Calculated properties

r²SCAN predicts that the (311) surface of MnSn2O6 (space group Pbcn) has a surface formation energy of 1.5 J/m². HSE06+SOC predicts that conduction-band electrons in Cu1 S1 Se2 Sr1 Y1 (space group Cmcm) has a S (300 K, doping 1e+18 cm⁻³) of -416 μV/K, a S (300 K, doping 1e+19 cm⁻³) of -224 μV/K and a S (300 K, doping 1e+20 cm⁻³) of -75 μV/K. r²SCAN gives double perovskite Sr2GdRuO6 a shortest Ru–O distance of 1.96 Å, a shortest Gd–O distance of 2.25 Å and a shortest Sr–O distance of 2.53 Å. r²SCAN predicts that As in place of Si at the interface of SiO2 on Si(001), rough model (1.69×10¹⁴ per cm²) (remark: another sort of site lies lower; a nearly equal site gives another shift; energies inside the oxide are probably several eV too high; an idealized interface; this method failed its lab check) has a relative energy E_rel on an interior Si lattice site (main interface site taken as zero) of 0.01 eV, an energy at the substitutional site in the sixth Si atomic layer relative to the main interface site of 0.04 eV, an energy change on moving the impurity from the main interface site to a substitutional site in the third atomic layer of Si of 0.00 eV, an energy of the substitutional solute in the first atomic layer on the Si side, relative to the primary interface site of 1.41 eV, a solute energy relative to the main interface site (Si site, second atomic layer on the Si side) of 0.02 eV and a relative energy of the impurity substituting for O at the interface, referenced to the main interface site of -0.26 eV. HSE gives Br6 Cs2 Po1 (space group Fm-3m) a theoretical electronic band gap of 3.2 eV. r²SCAN gives Ag1 F6 Ta1 (space group P-31c) a principal component of the electric field gradient at the fluorine site of 5.10 ×10²¹ V/m² and an asymmetry parameter η of the F EFG tensor of 0.18. As measured, YOF (R-3m) has a band gap of 7.2 eV (powder). GW (G0W0@PBE) gives rhombohedral YOF (space group R-3m) a theoretical minimum direct band gap of 6.932 eV. HISS+SOC predicts that Au1 Nb1 Ti2 (space group Fm-3m) has an atomic volume of 16 A^3/atom. r2SCAN+rVV10 predicts that C2H6CsF2Ga (space group C2/c) has a modulus of the gallium nuclear quadrupole coupling e²Qq/h of 82.7 MHz and a highest pure quadrupole resonance frequency of gallium of 43.0 MHz. r²SCAN predicts that Au2 Ga2 Se1 Te3 (space group C2) has a mean nearest-neighbour (NN) distance of tellurium for a coordination number of 4 of 2.682 Å and a mean nearest-neighbour (NN) distance of selenium for a coordination number of 4 of 2.566 Å. GGA-PBEsol predicts that CsGaPH (space group P3m1) has an elastic stiffness c13 of 20.76 GPa, an elastic stiffness c33 of 49.37 GPa, an elastic stiffness c44 of 27.16 GPa, a Hill-averaged Poisson ratio of 0.232, a longitudinal wave velocity of the polycrystalline aggregate of 4.053 km s⁻¹ and a S-wave velocity of the polycrystalline material of 2.393 km s⁻¹. r2SCAN+rVV10 shifted to the HSE06 gap predicts that C8H4F3NO3 (space group Pnma) has a n_a(589 nm) of 1.94, a refractive index n_b at 589 nm of 1.49 and a RI at 589 nm (along c) of 2.01.